Simulation summary

When tetragonal Ca-Sc-Rh compound CaScRh (P4/nmm, No. 129) is calculated with DFT-r2SCAN, the elastic constant (C11) is 84.6 GPa, the elastic constant (C12) is 49.6 GPa, the elastic constant (C13) is 42.9 GPa, the elastic constant (C33) is 73.5 GPa, the elastic constant (C44) is 21.1 GPa and the elastic constant (C66) is 42.7 GPa.
When a BiTi gate on Al2O3 is calculated with DFT-r2SCAN (remark: a learned potential made the glass; this method failed a lab check: effective work function on HfO₂), the effective work function is 4.03 eV.
We ran DFT-r2SCAN on cubic yttrium nickel boride Y2Ni6B (Fm-3m, No. 225) and found that its interband ε2 (0.5 eV) is 76, its interband ε2 (0.75 eV) is 54, its interband ε2 (1 eV) is 38, its interband ε2 (1.25 eV) is 24, its interband ε2 (1.5 eV) is 28 and its interband ε2 (2 eV) is 24.
When monoclinic TiSiO4 (P2/c, No. 13) is calculated with DFT-HSE06, the computed smallest direct gap is 4.274 eV.
We ran r2SCAN+U and HSE06 on monoclinic ZnFeO(PO4) (Cc, No. 9) and found that its strongest infrared line is 643 cm-1, its strongest infrared line's intensity is 1147 km/mol, its total infrared intensity is 7109 km/mol and its highest polar longitudinal frequency is 1144 cm-1.
When monoclinic C15H17ClO (P2_1, No. 4) is calculated with r2SCAN+rVV10, the electron density of states mass is 6.7 m_e, the effective density of conduction states at 300 K is 4.3e+20 per cm³, the distance to the next conduction band is 0.00 eV, the hole mass is 14 m_e, the hole density of states mass is 10 m_e and the effective density of valence states at 300 K is 8.4e+20 per cm³.
When Sr2Ag3 (Cmcm) is calculated with DFT-r2SCAN, the colour CIELAB (L*) is 84, the colour CIELAB (a*) is -1, the colour CIELAB (b*) is 0.00 and the colour CIELAB (C*) is 1.
We ran HSE06 with spin–orbit coupling on negative charge carriers (e⁻) in PMCA Cu2ZnSnS4 and found that its Seebeck coefficient at 300 K (doping 1e+18 per cm³) is -346 μV/K, its Seebeck coefficient at 300 K (doping 1e+19 per cm³) is -170 μV/K and its Seebeck coefficient at 300 K (doping 1e+20 per cm³) is -56 μV/K.
When monoclinic C10H10Cl4N2Pt (C2/m, No. 12) (at 3 GPa) is calculated with r2SCAN+D3(BJ), the lattice constant a is 9.585 Å, the lattice constant b is 11.38 Å, the lattice constant c is 6.607 Å, the density is 2.970 g/cm³, the mean distance to the nearest neighbour is 1.319 Å and the shortest distance from H to its first shell of neighbours is 1.029 Å. In the lab, C10H10Cl4N2Pt (C2/m) shows b = 11.695 Å (single crystal, 173 K, single-crystal X-ray diffraction, on the paper's own axes).
We ran PBEsol+SOC on monoclinic Fe-Co-Ga compound FeCoGa2 (C2/m, No. 12) and found that its density of states within about 0.4 eV of the Fermi level is 0.887 states/eV per atom, its largest spin moment on one atom is 0.665 μB and its largest orbital moment on one atom, in size is 0.025 μB.
We ran DFT-r2SCAN on K2VTe3O12 (R-3m) and found that its lowest optical vibration is 41 cm⁻¹.
When cubic actinium manganese oxide Ac2Mn3O9 (I23, No. 197) is calculated with DFT-r2SCAN, the computed band gap is 1.94 eV.